DFT results

rhombohedral ordered Si0.5Ge0.5 [R3m], (0001) in-plane biaxial strain of -0.5%
functional: PBE0
calculated band gap: 1.64 eV
measured: Si0.5Ge0.5 (alloy, amorphous): optical gap 1.43 eV (film, hydrogenated a-Si,Ge:H, about 50 at.% Ge, magnetron sputtered, Tauc plot)

1T-HfTe2
functional: DFT-HSE06
calculated band gap: 0.00 eV

Li2TaSbO6 [P4/m]
functional: HSE06@PBE
calculated band gap: 3.38 eV

monoclinic Ba2Cd(BO3)2 [C2/m]
functional: r²SCANh
calculated band gap: 4.89 eV

trigonal Na2Nb2TeS3 [P3m1]
functional: DFT-r2SCAN
calculated band gap: 0.62 eV

beta-V2O5
functional: r²SCAN+rVV10
calculated band gap: 1.80 eV
measured: V2O5 (Pmmn): band gap 2.1 eV

RbAg [Pm-3m]
functional: DFT-r2SCAN
calculated band gap: 0.00 eV

tetragonal NaZnAs [P4/nmm], at the lattice parameters of NaFeAs
functional: DFT-HSE06
calculated band gap: 1.59 eV

rhombohedral AsPSe3 [R3m]
functional: r²SCAN+rVV10
calculated band gap: 0.44 eV

zinc-blende AlP [F-43m]
functional: GW (G0W0@PBEsol)
calculated band gap: 2.27 eV
measured: band gap 2.5 eV (4 K, excitonic edge of the indirect gap)

orthorhombic Cs3CuGe4 [Cmcm]
functional: DFT-HSE06
calculated band gap: 0.61 eV

trigonal TlAlTeO6 [P312]
functional: DFT-HSE06
calculated band gap: 2.75 eV

orthorhombic LiMgAsO4 [Pnma]
functional: DFT-HSE06
calculated band gap: 5.81 eV

3R-CaSi2 [R-3m], -2.4% uniaxial strain along [11-20]
functional: DFT-PBE
calculated band gap: 0.00 eV
measured: unstrained CaSi2 (3-layer polytype, R-3m): band gap 0 eV (metallic, no gap)

hexagonal LiI [P6_3/mmc]
functional: SCAN
calculated band gap: 5.10 eV
measured: LiI (rock salt, Fm-3m): band gap 6.1 eV (mostly low-temperature values)

orthorhombic Pb2ZrTiO6 [Pmm2]
functional: r²SCANh
calculated band gap: 3.44 eV

MgZn3Te4 [P-43m]
functional: DFT-HSE06
calculated band gap: 2.37 eV
measured: MgZn3Te4 (alloy, F-43m): band gap 2.4 eV (UV-vis-NIR transmittance)

tetragonal FeMo2O4 [I4_1/amd]
functional: r²SCAN+U
calculated band gap: 2.58 eV

antifluorite Be2C
functional: DFT-HSE06
calculated band gap: 1.94 eV

α-Zr2N2S, (0001) in-plane biaxial strain of +2%
functional: DFT-HSE06
calculated band gap: 1.52 eV
measured: Zr2N2S (P63/mmc): optical gap 2.9 eV (film, nanostructure, 99 nm, ellipsometry)

orthorhombic GeAsP [Cmc2_1]
functional: DFT-HSE06
calculated band gap: 2.16 eV

orthorhombic BaBiO2I [Cmcm]
functional: HSE06 with spin-orbit coupling
calculated band gap: 3.73 eV

tetragonal KMgSb [P4/nmm]
functional: r²SCANh
calculated band gap: 2.15 eV

CaBC [P-6m2]
functional: DFT-PBEsol
calculated band gap: 0.00 eV

cubic K2LiYF6 [Fm-3m]
functional: DFT-HSE06
calculated band gap: 9.10 eV

hcp Cu, (0001) in-plane biaxial strain of -0.8%
functional: PBE+D3(BJ)
calculated band gap: 0.00 eV
measured: unstrained Cu (phase not stated): band gap 0 eV (a metal, no gap)

zincblende CdS [F-43m], (001) in-plane biaxial strain of -1.2%
functional: revTPSS
calculated band gap: 1.18 eV
measured: unstrained CdS (sphalerite, F-43m): band gap 2.42 eV (298 K)

antifluorite Mg2Sn [Fm-3m], 3 GPa
functional: PBE+SOC
calculated band gap: 0.00 eV
measured: Mg2Sn (C1, Fm-3m) at ambient pressure: band gap 0.33 eV

orthorhombic PON [Pna2_1]
functional: DFT-HSE06
calculated band gap: 6.72 eV

B33 TiNi [Cmcm]
functional: DFT-r2SCAN
calculated band gap: 0.00 eV
measured: TiNi (phase not stated): band gap 0 eV (metallic, no gap)

rock-salt LaSe [Fm-3m]
functional: r²SCAN+rVV10
calculated band gap: 0.00 eV
measured: band gap 0 eV (NaCl type, a metal, no gap)

monoclinic Na2Zn3SiAs4 [Pm]
functional: DFT-HSE06
calculated band gap: 0.00 eV